Reported measurements

Li2S (fluorite, Fm-3m, 12 atoms per cell, X-ray diffraction) | measured | volume of the conventional unit cell 186.2 Å³
Al3Te3I (Pnma, 28 atoms per cell, diffraction) | measured | volume of the conventional unit cell 914.8 Å³
PrYbSe3 (Cmcm, 20 atoms per cell) | measured | volume of the conventional unit cell 517.2 Å³
NaTcO4 (scheelite, I41/a, Z = 4, X-ray diffraction) | measured | volume of the conventional unit cell 338.3 Å³
Fe3V3C (η carbide, Fe3W3C type, Fd-3m, 112 atoms per cell, X-ray diffraction) | measured | volume of the conventional unit cell 1294 Å³
LaFe4P12 (filled skutterudite, Im-3, Z = 2) | measured | volume of the conventional unit cell 480.3 Å³
Zn4B6O13 (I-43m, 46 atoms per cell, diffraction) | measured | volume of the conventional unit cell 416.1 Å³
Sr (fcc, Fm-3m, 4 atoms per cell, 298 K) | measured | volume of the conventional unit cell 225.5 Å³
Fe3C (Pnma, 16 atoms per cell, diffraction) | measured | volume of the conventional unit cell 153.4 Å³
H16PbC6I4N2 (P21/c, 58 atoms per cell, 173 K, diffraction) | measured | volume of the conventional unit cell 886.3 Å³
Rb2NaBiF6 (Fm-3m, Z = 4, diffraction) | measured | volume of the conventional unit cell 729.7 Å³
Li4Nd3Ge4 (Immm, Z = 2, 200 K, diffraction) | measured | volume of the conventional unit cell 439.5 Å³